r2SCAN+U gives LiCu₂BP₂O₁₀H₂ (C2/c) a computed smallest direct gap of 2.50 eV.
HSE gives LiMgInMo3O12 (P-1) a computed smallest direct gap of 4.78 eV and a computed fundamental gap including spin–orbit effects of 4.78 eV.
HSE gives NiZnGeO₄ (Cmcm) a computed smallest direct gap of 3.71 eV.
In the lab, BiKSe2 (R-3m) shows a band gap of 1.09 eV (powder, diffuse reflectance). In the lab, BiKSe2 (alloy, Fm-3m) shows a band gap of 0.84 eV (diffuse reflectance). GW (G₀W₀@r2SCAN) gives BiKSe₂ (R3̄m) a computed smallest direct gap of 2.33 eV, a quasiparticle renormalization factor Z at the VBM of 0.76, a renormalisation factor Z at the conduction-band minimum of 0.79, a computed fundamental gap including spin–orbit effects of 1.42 eV and a computed smallest direct gap including spin–orbit coupling (SOC) of 1.74 eV.
HSE predicts that Na2Sb4O7 (C2/c) has a computed smallest direct gap of 4.25 eV.
HSE gives V₂GaO₅ (C2/c) a computed smallest direct gap of 2.09 eV.
r2SCAN+rVV10 gives NaHg2InTe4 (I-42m) a computed smallest direct gap of 0.49 eV.
r2SCAN+rVV10 predicts that BiHo₂Tl₃Te₆ (C2/m) (remark: 4f levels left out) has a computed smallest direct gap of 1.10 eV.
HSE gives Ni₂MgO₄ (Pmmn) a computed smallest direct gap of 1.50 eV.
Experiment gives Cs2AgBiBr6 (Fm-3m) a band gap of 2.22 eV (cubic double perovskite, powder, UV-Vis absorption). Experiment gives Cs2AgBiBr6 (Fm-3m) a smallest direct gap of 2.5 eV (film, optical absorption). GW (G₀W₀@r2SCAN) predicts that CABB (Cs₂AgBiBr₆) (Fm3̄m) has a computed smallest direct gap of 3.82 eV, a quasiparticle renormalization factor Z at the VBM of 0.77, a renormalisation factor Z at the conduction-band minimum of 0.79, a computed fundamental gap including spin–orbit effects of 2.35 eV and a computed smallest direct gap including spin–orbit coupling (SOC) of 3.02 eV.
r²SCAN gives AlTa3(PO4)6 (R3) a computed smallest direct gap of 4.23 eV and a computed fundamental gap including spin–orbit effects of 4.13 eV.
HSE gives CdY₂F₈ (C2/m) a computed smallest direct gap of 7.58 eV and a computed fundamental gap including spin–orbit effects of 7.47 eV.
HSE predicts that PuCr₂Na₂S₆ (C2/m) has a computed smallest direct gap of 2.19 eV.
HSE gives BaNaB₉O₁₅ (R3c) a computed smallest direct gap of 7.31 eV and a computed fundamental gap including spin–orbit effects of 7.31 eV.
HSE predicts that Fe₂HfThH₆ (R3̄m) has a computed smallest direct gap of 1.42 eV, a computed fundamental gap including spin–orbit effects of 1.38 eV and a computed smallest direct gap including spin–orbit coupling (SOC) of 1.38 eV.
HSE gives SnZn₂GeP₄ (I4̄) a computed smallest direct gap of 2.02 eV, a computed fundamental gap including spin–orbit effects of 1.85 eV and a computed smallest direct gap including spin–orbit coupling (SOC) of 1.98 eV.
HSE gives gallium orthoniobate (GaNbO₄) (C2/m) a computed smallest direct gap of 5.53 eV, a density ρ of 5.07 g cm⁻³ and an energy relative to competing phases of -14 meV/atom.
r²SCAN predicts that Mo₂SrO₇ (P1) has a computed smallest direct gap of 2.21 eV.
HSE gives Sn₂Rb₂SeS₂ (C2/m) a computed smallest direct gap of 1.01 eV, a computed fundamental gap including spin–orbit effects of 0.86 eV and a computed smallest direct gap including spin–orbit coupling (SOC) of 0.98 eV.
HSE predicts that CuLiRb₂Cl₆ (Fm3̄m) has a computed smallest direct gap of 1.36 eV.
HSE gives UBa₂Li₃S₆ (C2/m) a computed smallest direct gap of 2.81 eV.
HSE gives C15H14ON2 (P-1) a computed smallest direct gap of 4.91 eV.
HSE predicts that SnNiLi₂O₄ (I4̄m2) has a computed smallest direct gap of 3.86 eV and a computed fundamental gap including spin–orbit effects of 3.53 eV.
r2SCAN+U gives NiAsO3 (P1) a computed smallest direct gap of 3.33 eV.